First-principles data

## TiHfCN (#119)
PBEsol results
lowest optical phonon at the zone centre (negative if imaginary): 167.5 cm⁻¹
resistivity from phonons at 300 K (in the basal plane): 16.15 μΩ cm
resistivity from phonons at 300 K (along c): 25.12 μΩ cm
electron-phonon coupling constant λ: 0.448
electrons' mean free path at 300 K: 6.561 nm

## lanthanum oxynitrate (#54)
r2SCAN+rVV10 results
elastic constant (C44): 32.5 GPa
elastic constant (C55): 35.4 GPa
elastic constant (C66): 41.4 GPa

## (NH4)2Co[B6O7(OH)6]2·4H2O (#2)
r2SCAN+U+rVV10 results
energy above hull: 0.0 meV/atom
density: 2.04 g/cm³

## Ba6SnO8 (#225), keeping the Sr6SnO8 lattice
r2SCAN results
bulk modulus: 164 GPa

## YW2Si2C (#123)
r2SCAN results
remark: metallic, and in good metals electrons carry most of the heat
electronic thermal conductivity by Wiedemann Franz at 300 K: 17 W/(m K)
bulk over shear modulus: 1.97
longitudinal sound speed: 5.99 km/s
transverse sound speed: 3.30 km/s
mean sound speed: 3.67 km/s
Debye temperature: 438 K
minimum lattice thermal conductivity: 1.1 W/(m K)

## NbCo2Pb (#225)
r2SCAN results
reflectance at 589 nm: 61.60 %
refractive index at 589 nm: 5.416
extinction coefficient at 589 nm: 3.906
refractive index at 193 nm: 1.653

## Cu10Zn4FeGe5S20 (C2)
r2SCAN results
bulk modulus: 83 GPa

## γ-nitrogen
HSE06 results
theoretical least direct gap: 9.39 eV
expt.: N2 (Pa-3): optical gap 8.5 eV (film, 6 K, VUV absorption)

## trimolybdenum phosphide (#121)
r2SCAN results
resistivity times mean free path along worst axis: 20.5 ×10⁻¹⁶ Ω m²

## Ga4TiO8 (#12), H_i center
r2SCAN with HSE06 band edges results
remark: further charges may be stable
zero phonon line (hole capture at charge 0): 3.50 eV
relaxation energy (hole capture at charge 0): 0.75 eV
mean phonon energy (hole capture at charge 0): 79 meV
lower bound on the Huang Rhys factor (hole capture at charge 0): 9.5
classical barrier to nonradiative capture (hole capture at charge 0): 2.53 eV
emission peak if radiative (hole capture at charge 0): 2.75 eV

## NaCl-type tin telluride, +0.5% uniaxial strain parallel to [111]
LDA results
energy relative to the unstrained cell: 0.116 meV/atom
uniaxial stress, positive in tension: 0.210 GPa

## Ga3N2P(100) slab (#44), thickness t = 5.1 Å
r2SCAN results
surface ionization energy: 5.55 eV

## Ca4SbTe3 (#221)
r2SCAN+rVV10 results
absorption of a small sphere in water (400 to 700 nm): 2.8 μm²/μm³
absorption of a small sphere in water (700 to 1350 nm): 12 μm²/μm³

## TaAlGe (#43)
r2SCAN results
interband ε2 (3 eV): 14
interband ε2 (5 eV): 19

## LaZr2Pt2 (#139)
r2SCAN results
interband ε2 (0.5 eV): 22
interband ε2 (0.75 eV): 31
interband ε2 (1 eV): 24
interband ε2 (1.25 eV): 24
interband ε2 (1.5 eV): 20
interband ε2 (2 eV): 21

## CaAgAuSi2 (#119)
r2SCAN results
wavelength (dip in reflectance): 600 nm
reflectance (dip in reflectance): 34 %

## SrRuRhSb2 (#119)
r2SCAN results
volume: 22.8 Å³ per atom

## Rh5Zn2GeB2 (#127)
r2SCAN results
bulk modulus: 227 GPa

## KCuNpS3 (#63)
r2SCAN results
magnetisation: 0.24 T

## Nb7Rh (#166)
r2SCAN results
resistivity times mean free path along worst axis: 9.08 ×10⁻¹⁶ Ω m²

## Ga4Al3N5As2 (#8)
PBEsol results
density of states within about 0.4 eV of the Fermi level: 0.102 states/eV per atom

## CrAu14Al (#38)
r2SCAN results
energy of formation: -0.06 eV per atom

## SrScPd2Al (I-4m2)
r2SCAN results
shear modulus: 22.3 GPa
Young's modulus: 60.9 GPa
Poisson ratio: 0.36
density: 5.68 g/cm³
hydrostatic bulk modulus: 74.2 GPa
universal anisotropy index: 0.40

## Sc2RuPdC (P4/mmm)
r2SCAN results
electrons per atom (filled shells, C 2p): 3.3
band centre from the Fermi level (filled shells, C 2p): -3.89 eV